Measured properties

| compound | unit-cell volume [Å³], measured |
|---|---|
| BaFe4As12 (Im-3, 34 atoms per cell, polycrystal, powder X-ray diffraction) | 591.9 |
| Bi2Se3 (R-3m, hexagonal axes, Z = 3, powder X-ray diffraction) | 429.8 |